DFT results

Formula, Symmetry, System, Theory, Direction-averaged CLTE at 300 K [ppm/°C], Grüneisen γ(300 K), Heat capacity C_p at 300 K [J/(mol K)], S(298.15 K) [J/(mol K)], lab value
rock-salt NbC, No. 225, -, GGA-PBEsol, 5.635, 1.938, 37.54, 35.18, "linear thermal expansion coefficient 6.9 10⁻⁶/K (fcc), heat capacity 37.32 J/(mol K) (300 K), standard entropy 35.4 J/(mol K) (298 K)"
rock-salt ZrC, -, -, GGA-PBEsol, 5.473, 1.587, 37.88, 32.66, "linear thermal expansion coefficient 6.7 10⁻⁶/K (face-centred cubic, 293 to 873 K), heat capacity 9.13 cal/(mol K) (298.15 K), standard entropy 33.3 J/(mol K) (cubic, 298 K)"
Cd4TeSe3, P-43m, -, GGA-PBEsol, 4.458, 0.487, 193.52, 354.16, -
B1 RbCl, -, -, PET-OMAD-S (machine-learned potential), 37.38, 1.563, 51.60, 95.86, "linear thermal expansion coefficient 38.13 10⁻⁶/K (powder, 293 to 463 K, X-ray diffraction), Grüneisen parameter 1.44, heat capacity 52.3 J/(mol K) (300 K), standard entropy 96 J/(mol K) (cubic, 298 K)"
ordered AuAl0.75Ga1.25, No. 215, -, PET-OMAD-S (machine-learned potential), 12.99, 1.663, 72.60, 113.37, -
thiogallate-type CdAl2Se4, -, -, GGA-PBEsol, 8.217, 0.599, 161.21, 243.53, -
Hf3TaB8, P6/mmm, -, PET-OMAD-S (machine-learned potential), 6.621, 1.562, 202.3, 183.6, -
Au, -, -, GGA-PBE, 18.57, 3.406, 26.20, 51.00, "linear thermal expansion coefficient 14.2 10⁻⁶/K (at STP), Grüneisen parameter 3.03 (fcc, 298 K, from expansion, compressibility and heat capacity), heat capacity 25.6 J/(mol K) (fcc, 293 K), standard entropy 47.4 J/(mol K) (fcc, 298.15 K)"
rock-salt CsCl, No. 225, -, GGA-PBEsol, 35.50, 1.595, 51.72, 104.50, "CsCl (CsCl type, Pm-3m): linear thermal expansion coefficient 53 10⁻⁶/K (313 K); CsCl (Pm-3m): Grüneisen parameter 2.04, heat capacity 52.48 J/(mol K) (300 K), standard entropy 101 J/(mol K) (298.15 K, evaluated compilation)"
ordered CdTe0.25S0.75, No. 215, -, PET-OMAD-S (machine-learned potential), 4.562, 0.506, 47.16, 78.28, -
GaP, -, -, GGA-PBEsol, 4.924, 0.695, 43.76, 52.60, "linear thermal expansion coefficient 5.3 10⁻⁶/K (zincblende, single crystal, 300 K, n-type, 1-8e16 cm-3), Grüneisen parameter 0.76 (high-temperature value, thermal expansion), heat capacity 43.2 J/(mol K) (300 K), standard entropy 50.5 J/(mol K) (298.15 K, adiabatic calorimetry)"
CuAu-ordered In0.5Ga0.5P, No. 115, -, GGA-PBEsol, 4.867, 0.666, 44.66, 58.78, -
NaI, Fm-3m, -, PET-OMAD-S (machine-learned potential), 44.03, 1.677, 52.26, 99.12, "linear thermal expansion coefficient 45 10⁻⁶/K (295 K, compiled room-temperature measurements), Grüneisen parameter 1.74, heat capacity 52.1 J/(mol K) (298.15 K, evaluated compilation), standard entropy 98.5 J/(mol K) (298 K)"
B2 YMg, Pm-3m, -, PET-OMAD-S (machine-learned potential), 15.63, 1.283, 48.44, 73.60, -
M'-type YTaO4, -, -, GGA-PBEsol, 7.640, 1.329, 114.96, 114.12, "standard entropy 115.6 J/(mol K) (M' monoclinic, powder, 298 K, cryogenic heat capacity measurements); YTaO4 (C2/c): linear thermal expansion coefficient 10 10⁻⁶/K (polycrystal, 298 to 1673 K, push-rod dilatometry)"
Pb, Fm-3m, -, PET-OMAD-S (machine-learned potential), 31.45, 2.674, 26.72, 64.95, "linear thermal expansion coefficient 29 10⁻⁶/K (fcc, 273 to 373 K), Grüneisen parameter 2.73 (fcc), heat capacity 26.7 J/(mol K) (labelled c_v), standard entropy 64.8 J/(mol K) (fcc, 298 K)"
ordered K0.25Na0.75MgSb, No. 107, -, GGA-PBEsol, 23.75, 1.399, 73.71, 116.28, -
Nb2FeRuSb2, No. 115, -, GGA-PBEsol, 6.250, 1.632, 139.68, 175.14, -
Y2MgB6, No. 166, -, GGA-PBEsol, 7.013, 1.302, 160.47, 130.86, -
Nb, -, -, GGA-PBEsol, 6.968, 1.639, 25.05, 35.43, "linear thermal expansion coefficient 7.31 10⁻⁶/K (A2 (bcc), 273 to 373 K), Grüneisen parameter 1.59 (298 K, ultrasonic bulk modulus with handbook expansion and heat capacity), heat capacity 24.9 J/(mol K) (bcc, 293 K), standard entropy 36.4 J/(mol K) (bcc, 298.15 K)"
rock-salt SrO, Fm-3m, at 12 GPa, PET-OMAD-S (machine-learned potential), 7.607, 1.267, 44.12, 50.14, "SrO (Fm-3m) at ambient pressure: linear thermal expansion coefficient 14 10⁻⁶/K (ceramic), heat capacity 44.56 J/(mol K) (298 K), standard entropy 54.4 J/(mol K) (298 K); SrO (rock-salt, Fm-3m) at ambient pressure: Grüneisen parameter 1.68 (thermodynamic, from thermal expansion, compressibility and specific heat)"
B2 ZrRu, No. 221, -, PET-OMAD-S (machine-learned potential), 6.836, 1.627, 47.48, 63.02, -
rock-salt ScP, Fm-3m, -, GGA-PBEsol, 9.248, 1.433, 44.40, 45.72, -
MgZn3S4, P-43m, -, GGA-PBEsol, 5.850, 0.693, 179.36, 229.04, -